The measured electron affinity of Se is 195 kJ/mol. The electron affinity of Si is 134 kJ/mol. In the gas phase, V has an electron affinity of 51 kJ/mol as a free atom. The electron affinity of the Pr atom is 11 kJ/mol. Zn has no positive electron affinity: its atomic anion is unbound. What is the electron affinity of Hf? It is 17 kJ/mol. The element S has an electron affinity of 200 kJ/mol. The electron affinity of Lu is 23 kJ/mol. Tables give the electron affinity of K as 48 kJ/mol. What is the electron affinity of Mg? It is zero or negative, since the atom doesn't bind an extra electron.